Compound, Space group, Case, measured, Method, Remark, Result
tetragonal Co3Al2Si (cobalt aluminum silicide), No. 123, ferromagnetic order, -, mBEEF, -, mean density of states in a window of roughly ±0.4 eV centred on EF 0.304 states/eV per atom; degree of spin polarisation around EF 53.21 %; largest on-site spin moment 0.679 μ_B
orthorhombic Mg-Ag compound Mg2Ag7, No. 63, -, -, r2SCAN, -, "abs. cross section per particle volume (small sphere in water, 400–700 nm) 35 μm²/μm³; abs. cross section per particle volume (small sphere in water, 700–1350 nm) 1.1 μm²/μm³"
"ZnGeAs2(100)/Si3Ge(110) [diamond structure (100)] heterostructure, fit 2", -, -, -, HSE06, not checked against measurements, valence-band offset (film minus the substrate) 0.30 eV; conduction-band offset (film minus the substrate) 0.50 eV
monoclinic HgGeSe, No. 12, mobile holes (h⁺), -, HSE06 + spin-orbit coupling, -, Seebeck coefficient at 300 K and a carrier concentration of 1e+18 cm⁻³ -17 μV/K; Seebeck coefficient at 300 K and a carrier concentration of 1e+19 cm⁻³ -17 μV/K; Seebeck coefficient at 300 K and a carrier concentration of 1e+20 cm⁻³ -15 μV/K; Seebeck coefficient at 300 K and a carrier concentration of 1e+21 cm⁻³ 7 μV/K
orthorhombic Ti-Pt compound Ti2Pt3, No. 71, -, -, PET-MAD-S 1.6 (machine-learned potential), without LO-TO splitting, top zone-centre optical mode 273 1/cm
tetragonal Ti-Ni-Pt compound TiNi2Pt, No. 123, (001) in-plane biaxial strain of +1.5%, -, rSCAN, -, average band velocity magnitude at EF 2.038 10⁵ m/s
tetragonal Ir-Pd-Zn compound IrPd2Zn5 (1 0 0), No. 139, t_film = 7.8 Å, -, r2SCAN, doubtful, mean density of states in a window of roughly ±0.2 eV centred on EF 0.416 states/eV per atom
mazorite (barium phosphate), -, "K_Ba, on the 6c site with fractional coordinates (0, 0, 0.21)", -, r2SCAN with HSE06 band edges, further charges may be stable, ZPL of the conduction-band-to-defect transition (initial charge state 0) 5.70 eV; reorganization energy for electron capture by the q = 0 defect 1.40 eV; average phonon energy ⟨ħω⟩ for electron trapping at a defect of charge 0 72 meV; lower-bound estimate of the Huang–Rhys parameter S for electron trapping in charge state 0 19.3; classical energy barrier to non-radiative electron capture by the defect in charge state 0 3.31 eV; emission maximum assuming radiative electron capture by a center of charge 0 4.30 eV
amorphous Si45H40N15 at 2.065 g/cm³, -, -, -, r2SCAN+rVV10, a learned potential made the glass, pressure 3.1 GPa
monoclinic Ti4MoWC4 (titanium molybdenum tungsten carbide), No. 6, (001) in-plane biaxial strain of -0.75%, -, PET-MAD-S 1.6 (machine-learned potential), without LO-TO splitting, top zone-centre optical mode 675 1/cm
chalcopyrite BeSiAs2, No. 122, -, -, HSE06 with spin-orbit coupling, -, calculated bandgap 1.56 eV
tetragonal cadmium diarsenide (CdAs2), No. 98, -, -, r2SCAN, -, minimum optical phonon frequency ω_min at the Γ point (imaginary modes negative) 51.45 1/cm; mean phonon thermal conductivity κph at a temperature of 300 K 3.476 W/m-K; lattice thermal conductivity κ⊥ (normal to c) at 300 K 2.686 W/m-K; κL along the c axis at 300 K 5.056 W/m-K; Tr(κL)/3 at 300 K with zero isotopic mass variance 3.500 W/m-K
orthorhombic CaCu2O3 (calcium copper oxide), No. 65, -, CaCu2O3 (Pmmn): ordered moment 0.2 μB (for Cu), r2SCAN+U, -, maximum spin moment within an atomic sphere 0.59 μ_B
R-3 ZnPdF6(01-12) on P42/mnm Bi2MgO6(101), -, -, -, r2SCAN+rVV10, -, ideal work of separation 0.955 J m-2; shortest nearest-neighbor distance across the interface 1.89 angstrom; dipole potential step across the interface 1.40 eV
rhombohedral VTe2H, No. 160, "neutral v_V, 28-atom supercell, elemental reference states", -, LDA, doubtful: it includes the strain energy of another functional's geometry, E_f 3.83 eV
tetragonal ordered Rb0.5Li0.5Cl, No. 129, -, -, PBEsol, -, volume per atom 25.3 A^3/atom
monoclinic MoSbOF9, No. 14, 121Sb Mössbauer effect, -, r2SCAN+rVV10, -, Sb isomer shift relative to InSb 9.67 mm/s; Mössbauer quadrupole coupling of antimony -9.58 mm/s; EFG tensor eigenvalue Vzz for Sb 21.9 ×10²¹ V/m²; antimony electric field gradient (EFG) asymmetry parameter 0.03
tetragonal BeSiSb2, No. 122, -, -, r2SCAN+rVV10, -, vib. free energy (50 K) 48 meV/atom; vib. free energy (100 K) 44 meV/atom; vib. free energy (200 K) 29 meV/atom; vib. free energy (298 K) 4 meV/atom; vib. free energy (600 K) -110 meV/atom; vib. free energy (1000 K) -319 meV/atom
tetragonal Ga2AlP3 (gallium aluminum phosphide), No. 119, pressure: 3 GPa, -, GFN1-xTB (tight binding), -, volume per atom 21.2 A^3/atom
triclinic SrBi5O9 (strontium bismuth oxide), No. 1, -, -, r2SCAN+rVV10, -, E_exfol 31.3 meV/Å²
orthorhombic Pt-Au compound PtAu4, No. 65, -, -, r2SCAN, -, DOS(EF) 0.34 per eV per atom
P42/mnm MnF2(100) on Pnma YScO3(001), -, -, -, r2SCAN+rVV10, -, ideal work of separation 1.98 J m-2; shortest nearest-neighbor distance across the interface 1.95 angstrom; dipole potential step across the interface 1.60 eV
tetragonal Sr-Mg-Pd-Al compound Sr2MgPd4Al3, No. 115, -, -, r2SCAN, "metallic, and in good metals electrons carry most of the heat", "Pugh's ratio B/G 3.27; compressional wave velocity 4.40 km/s; shear-wave speed cs 2.05 km/s; Debye velocity 2.31 km/s; Debye temperature θD 251 K; κph,min 0.63 W/m-K"
rhombohedral SrBi2ZrO6 (strontium bismuth zirconium oxide), No. 146, -, -, PBEsol, -, "minimum optical phonon frequency ω_min at the Γ point (imaginary modes negative) 78.25 1/cm; orientationally averaged electronic relative permittivity εr,∞ 5.718; mean long-wavelength refractive index 2.391; linear birefringence (e-ray index minus o-ray index) -0.088"